Computed values

## K3Ta3O6(BO3)2 (space group P-62m)
r2SCAN results
lattice thermal conductivity along a at 300 K by the Boltzmann equation in r2SCAN: 1.32 W/(m K)
lattice thermal conductivity along b at 300 K by the Boltzmann equation in r2SCAN: 1.32 W/(m K)
lattice thermal conductivity along c at 300 K by the Boltzmann equation in r2SCAN: 4.20 W/(m K)
free path beyond which half of the heat is carried at 300 K by the Boltzmann equation in r2SCAN: 5.1 nm
mean lattice thermal conductivity with one isotope of each element at 300 K by the Boltzmann equation in r2SCAN: 2.30 W/(m K)
share of the heat-carrying phonons' scattering that is by four-phonon collisions at 300 K by the Boltzmann equation in r2SCAN: 21.0 %

## PtSnO$_{4}$ (space group I4$_{1}$md)
r2SCAN results
lattice thermal conductivity along a at 300 K by the Boltzmann equation in r2SCAN: 16.69 W/(m K)
lattice thermal conductivity along b at 300 K by the Boltzmann equation in r2SCAN: 16.69 W/(m K)
lattice thermal conductivity along c at 300 K by the Boltzmann equation in r2SCAN: 25.08 W/(m K)
free path beyond which half of the heat is carried at 300 K by the Boltzmann equation in r2SCAN: 59.3 nm
mean lattice thermal conductivity with one isotope of each element at 300 K by the Boltzmann equation in r2SCAN: 19.82 W/(m K)
share of the heat-carrying phonons' scattering that is by four-phonon collisions at 300 K by the Boltzmann equation in r2SCAN: 15.5 %

## α-lithium gallium oxide
r2SCAN results
lattice thermal conductivity along a at 300 K by the Boltzmann equation in r2SCAN: 13.20 W/(m K)
lattice thermal conductivity along b at 300 K by the Boltzmann equation in r2SCAN: 13.20 W/(m K)
lattice thermal conductivity along c at 300 K by the Boltzmann equation in r2SCAN: 6.17 W/(m K)
free path beyond which half of the heat is carried at 300 K by the Boltzmann equation in r2SCAN: 18.8 nm
mean lattice thermal conductivity with one isotope of each element at 300 K by the Boltzmann equation in r2SCAN: 10.98 W/(m K)
share of the heat-carrying phonons' scattering that is by four-phonon collisions at 300 K by the Boltzmann equation in r2SCAN: 9.7 %
experiment: LiGaO2 (Pna21): thermal conductivity 17 W/(m K) (single crystal, 295 K, 3-omega)

## In$_{4}$As$_{3}$P (space group P$\bar{4}$3m)
r²SCAN+rVV10 results
lattice thermal conductivity along a at 300 K by the Boltzmann equation in r2SCAN: 29.28 W/(m K)
lattice thermal conductivity along b at 300 K by the Boltzmann equation in r2SCAN: 29.28 W/(m K)
lattice thermal conductivity along c at 300 K by the Boltzmann equation in r2SCAN: 29.28 W/(m K)
free path beyond which half of the heat is carried at 300 K by the Boltzmann equation in r2SCAN: 713.0 nm
mean lattice thermal conductivity with one isotope of each element at 300 K by the Boltzmann equation in r2SCAN: 29.34 W/(m K)
share of the heat-carrying phonons' scattering that is by four-phonon collisions at 300 K by the Boltzmann equation in r2SCAN: 33.3 %

## kesterite CZGS
r2SCAN results
lattice thermal conductivity along a at 300 K by the Boltzmann equation in r2SCAN: 8.24 W/(m K)
lattice thermal conductivity along b at 300 K by the Boltzmann equation in r2SCAN: 8.24 W/(m K)
lattice thermal conductivity along c at 300 K by the Boltzmann equation in r2SCAN: 8.21 W/(m K)
free path beyond which half of the heat is carried at 300 K by the Boltzmann equation in r2SCAN: 156.4 nm
mean lattice thermal conductivity with one isotope of each element at 300 K by the Boltzmann equation in r2SCAN: 8.31 W/(m K)
share of the heat-carrying phonons' scattering that is by four-phonon collisions at 300 K by the Boltzmann equation in r2SCAN: 13.2 %

## MgScAlO4 (space group R3m)
r2SCAN results
lattice thermal conductivity along a at 300 K by the Boltzmann equation in r2SCAN: 26.08 W/(m K)
lattice thermal conductivity along b at 300 K by the Boltzmann equation in r2SCAN: 26.08 W/(m K)
lattice thermal conductivity along c at 300 K by the Boltzmann equation in r2SCAN: 17.70 W/(m K)
free path beyond which half of the heat is carried at 300 K by the Boltzmann equation in r2SCAN: 79.1 nm
mean lattice thermal conductivity with one isotope of each element at 300 K by the Boltzmann equation in r2SCAN: 23.43 W/(m K)
share of the heat-carrying phonons' scattering that is by four-phonon collisions at 300 K by the Boltzmann equation in r2SCAN: 6.1 %
experiment: MgScAlO4 (R-3m): thermal conductivity 6.2 W/(m K) (295 K, dc heated bar)

## R-Nb2O5 (space group C2/m)
r2SCAN results
lattice thermal conductivity along a at 300 K by the Boltzmann equation in r2SCAN: 7.01 W/(m K)
lattice thermal conductivity along b at 300 K by the Boltzmann equation in r2SCAN: 10.66 W/(m K)
lattice thermal conductivity along c at 300 K by the Boltzmann equation in r2SCAN: 10.44 W/(m K)
free path beyond which half of the heat is carried at 300 K by the Boltzmann equation in r2SCAN: 22.5 nm
mean lattice thermal conductivity with one isotope of each element at 300 K by the Boltzmann equation in r2SCAN: 9.38 W/(m K)
share of the heat-carrying phonons' scattering that is by four-phonon collisions at 300 K by the Boltzmann equation in r2SCAN: 9.0 %
experiment: Nb2O5 (amorphous): thermal conductivity 1.1 W/(m K) (film, 298 K, after heating to 500 C, picosecond thermoreflectance)

## AgMg2AlTe4 (space group I-42m)
r²SCAN+rVV10 results
lattice thermal conductivity along a at 300 K by the Boltzmann equation in r2SCAN: 2.72 W/(m K)
lattice thermal conductivity along b at 300 K by the Boltzmann equation in r2SCAN: 2.72 W/(m K)
lattice thermal conductivity along c at 300 K by the Boltzmann equation in r2SCAN: 2.72 W/(m K)
free path beyond which half of the heat is carried at 300 K by the Boltzmann equation in r2SCAN: 93.7 nm
mean lattice thermal conductivity with one isotope of each element at 300 K by the Boltzmann equation in r2SCAN: 2.75 W/(m K)
share of the heat-carrying phonons' scattering that is by four-phonon collisions at 300 K by the Boltzmann equation in r2SCAN: 24.5 %

## Zn$_{5}$Te$_{4}$S (space group Imm2)
r2SCAN results
lattice thermal conductivity along a at 300 K by the Boltzmann equation in r2SCAN: 9.49 W/(m K)
lattice thermal conductivity along b at 300 K by the Boltzmann equation in r2SCAN: 7.68 W/(m K)
lattice thermal conductivity along c at 300 K by the Boltzmann equation in r2SCAN: 8.54 W/(m K)
free path beyond which half of the heat is carried at 300 K by the Boltzmann equation in r2SCAN: 183.8 nm
mean lattice thermal conductivity with one isotope of each element at 300 K by the Boltzmann equation in r2SCAN: 8.81 W/(m K)
share of the heat-carrying phonons' scattering that is by four-phonon collisions at 300 K by the Boltzmann equation in r2SCAN: 14.0 %